At the r²SCAN level, YbAgGe (P-62m, hexagonal) shows a density of states at the Fermi energy of 1.73 per eV per atom.
At the r²SCAN level, LuInSe2 (R3m) shows a density ρ of 6.724 g cm⁻³, an average nearest-neighbor distance of 2.926 Å, an a-axis lattice constant of 4.034 Å, a c-axis lattice parameter of 23.54 Å and a mean Lu-site bond distance (CN = 6) of 2.817 Å.
According to r²SCAN, Cu2SiS3 (Imm2, orthorhombic) has a convex hull distance ΔE_hull of 17 meV atom⁻¹, a cohesive energy (E_coh) of 4.09 eV/atom and a density ρ of 3.99 g cm⁻³. As measured, Cu2SiS3 (wurtzite, P63mc) has a density of 3.81 g/cm³ (high-temperature modification).
At the r²SCAN+SOC level, As2Se2S (R3m, rhombohedral) (remark: The undoped crystal's own electrons and holes change the coefficient by 10 μV/K or more up to 10¹⁸ per cm³ at 600 K and up to 10¹⁹ at 900 K, and the second set's often at heavier doping and lower temperature too. Those values hang on the gap, and on giving electrons and holes the same relaxation time. r2SCAN usually makes a gap too narrow. HSE06 gives these bands a gap of 0.97 eV) shows a number density of carriers of each sign without doping at 600 K of 9.6e+16 cm^-3 and a number density of carriers of each sign without doping at 900 K of 2.3e+18 cm^-3.
According to r²SCAN, SrAg3As2 (C2/m, monoclinic) has a bare intraband plasma frequency ħω_p of 2.36 eV, a lowest of the three principal unscreened plasma energies of 1.51 eV, an energy of the lowest-lying plasmon of 12.61 eV, a percentage of solar radiation absorbed by an opaque slab of 59 %, a daylight transmittance of a 10 nm film of 32 % and a hyperbolic bandwidth of 0.00 eV.
According to PBE0, HgGeF6 (R-3) has a frequency of the lowest Γ-point optical mode (negative values denote imaginary frequencies) of 86.88 cm-1.
At the r²SCAN level, Mn2TiSe4 (Cm, monoclinic) (T/K = 300) shows a phonon frequency below which 50% of the heat is carried for a grain size of 100 nm of 53 cm-1 and a phonon frequency below which 90% of the heat is carried for a grain size of 100 nm of 122 cm-1.
At the r²SCAN+rVV10 level, Ca2GeS4 (Fddd, orthorhombic) shows a minimum germanium–sulfur bond distance d_min of 2.21 Å and a minimum calcium–sulfur bond distance d_min of 2.80 Å.
At the r²SCAN level, Sc2CoRh (P4/mmm, tetragonal) shows an optical absorption per unit volume of a small spherical particle in water between 400 and 700 nm of 16 μm²/μm³ and an optical absorption per unit volume of a small spherical particle in water between 700 and 1350 nm of 6.2 μm²/μm³.
According to r²SCAN+SOC, electrons in the conduction band of AgAlTeS (Cc, monoclinic) has a maximum PF/τ at 600 K with a Seebeck coefficient of at least 100 μV/K in magnitude of 4.7 ×10¹⁰ W/(m K² s) and a maximum PF/τ at 900 K with a Seebeck coefficient of at least 100 μV/K in magnitude of 12 ×10¹⁰ W/(m K² s).
At the r²SCAN level, Cu5ZnGe (C2/c, monoclinic) shows an electric field gradient V_zz at Zn of 6.90 ×10²¹ V/m², an EFG asymmetry parameter η at the Zn site of 0.07, a magnitude of C_Q(Zn) of 20.4 MHz, a max. NQR freq. (Zn) of 6.10 MHz, an electric field gradient V_zz at Ge of 11.9 ×10²¹ V/m² and an EFG asymmetry parameter η at the Ge site of 0.53.
At the r²SCAN level, LaGeS3 (Pna2_1, orthorhombic) shows a formation energy per atom of -1.36 eV/atom.
According to HSE06, SrRh2B2N (I4/mmm, tetragonal) (external pressure of 2.5 GPa) has a frequency of the lowest Γ-point optical mode (negative values denote imaginary frequencies) of 129.1 cm-1.
At the r²SCAN level, Ca2CoIr3Ge4 (P-4m2, tetragonal) shows a computed band gap of 0.00 eV.
According to PBEsol, Cu2SnSTe2 (Cmc2_1, orthorhombic) has a computed band gap of 0.00 eV.
According to HSE06, the (0001) surface of KZnAs (P63/mmc) (ending in half a plane of K over ZnAs, from the bulk band edges) (remark: The ionisation energy lies outside the usual range, so it may be wrong) has a CBM depth below vacuum of 0.00 eV.
At the r²SCAN+SOC level, hole transport in Cs3VO(CO3)(O2)2 (Cm, monoclinic) (remark: The holes are so heavy that they may hop rather than move in bands, which the calculation assumes) shows a S (900 K, doping 1e+18 cm⁻³) of 791 μV K⁻¹, a S (900 K, doping 1e+19 cm⁻³) of 592 μV K⁻¹, a S (900 K, doping 1e+20 cm⁻³) of 393 μV K⁻¹ and a S (900 K, doping 1e+21 cm⁻³) of 187 μV K⁻¹.
According to r²SCAN+rVV10, Hg2C2S3I4 (P21/c) has a volume per atom of 29.4 A^3/atom. Experiment gives it a volume of 29.33 Å³/atom (173 K, diffraction).
At the PBEsol level, FeSi-type RuSi (P213) (+0.75% biaxial strain in the (001) plane) shows a strain energy E_s of 1.377 meV atom⁻¹ and an average in-plane stress (σ_xx + σ_yy)/2 (tensile > 0) of 2.299 GPa.
According to r²SCAN+rVV10, Cs2AgAlAs2 (Ibam, orthorhombic) has an electric field gradient V_zz at Al of 0.53 ×10²¹ V/m², an EFG asymmetry parameter η at the Al site of 0.60, a magnitude of C_Q(Al) of 1.87 MHz, a max. NQR freq. (Al) of 0.528 MHz, an electric field gradient V_zz at As of -2.50 ×10²¹ V/m² and an EFG asymmetry parameter η at the As site of 0.27.
According to r²SCAN+U+rVV10, V3BrCl7 (Cm, monoclinic) has a hole effective mass along b of 7.2 m0 and a valence-band hole effective mass at an angle of 3° to a of 9.2 m0.
According to r²SCAN, YIrSi3 (I4mm, tetragonal) has a total DOS at the Fermi energy calculated with SOC of 0.24 per eV per atom and a cohesive energy per atom with spin-orbit coupling (SOC) of 5.71 eV/atom.
At the r²SCAN level, CeHfGe2O8 (I-4m2, tetragonal) shows a convex hull distance ΔE_hull of 59 meV atom⁻¹, a cohesive energy (E_coh) of 6.14 eV/atom, a density ρ of 6.53 g cm⁻³ and a formation energy per atom including spin-orbit coupling of -2.739 eV/atom.
According to HSE06, La4GeAs2Te (P2/m) has a computed band gap of 0.00 eV.
According to r²SCAN+U, Ra2CoB6O12 (R-3) has a valence band edge splitting ΔE_v between spin channels of 0.37 eV and an energy separation between the spin-up and spin-down conduction band minima of 0.70 eV.
According to MEAM (force field), L12 MnNi3 (uniaxial ε_[001] = +2%, ε_⊥ = 0) (remark: without LO-TO splitting) has a maximum zone-center phonon frequency (no LO-TO splitting) of 307 cm-1.
According to r²SCAN, Nb2CrSi6 (C222) has a formation energy per atom of -0.38 eV/atom.
According to r²SCAN+rVV10, GaSnSe (R-3m) has a Fermi-level DOS projected onto Ga 4s orbitals (per eV per Ga atom) of 0.16, a Fermi-level DOS projected onto Ga 4p orbitals (per eV per Ga atom) of 0.082, a Fermi-level DOS projected onto Sn 5s orbitals (per eV per Sn atom) of 0.029, a Fermi-level DOS projected onto Sn 5p orbitals (per eV per Sn atom) of 0.14 and a Fermi-level DOS projected onto Se 4p orbitals (per eV per Se atom) of 0.14.
According to PBEsol, cubic LaAlO3 (Pm-3m) has a volume per atom of 10.8 A^3/atom. In experiments on it, the volume is 11.11 Å³/atom (diffraction).
According to r²SCAN+SOC, hole transport in Ca2MgAs2 (Cmc2_1, orthorhombic) has a S (300 K, doping 1e+18 cm⁻³) of 480 μV K⁻¹, a S (300 K, doping 1e+19 cm⁻³) of 288 μV K⁻¹, a S (300 K, doping 1e+20 cm⁻³) of 131 μV K⁻¹ and a S (300 K, doping 1e+21 cm⁻³) of 48 μV K⁻¹.
At the r²SCAN+rVV10 level, Ti2N(111) with an Au(111) overlayer (remark: this method failed its lab check) shows an interface separation energy of 2.61 J/m2 and a wetting angle of 0 degrees.
At the Boltzmann equation in PET-OMat, on a structure that the potential relaxed and DFT didn't level, Cs2Ni2Cr3O12 (P2_13, cubic) (temperature: 300) shows a MLIP-BTE fraction of phonon thermal conductivity arising from intermode tunneling at room temperature of 42.53 %, a relative contribution of four-phonon processes to the scattering of heat-carrying modes at room temperature, from the Boltzmann transport equation with a machine-learned potential of 10.4 %, a phonon mean free path at 50% cumulative lattice thermal conductivity at room temperature (BTE, machine-learning potential) of 26.1 nm, a κ_lat (a axis, 300 K, MLIP-BTE) of 1.01 W/m-K, a κ_lat along the b axis at room temperature from the phonon Boltzmann equation with a machine-learned potential of 1.01 W/m-K and a lattice thermal conductivity along [001] at room temperature obtained by solving the BTE with MLIP force constants of 1.01 W/m-K.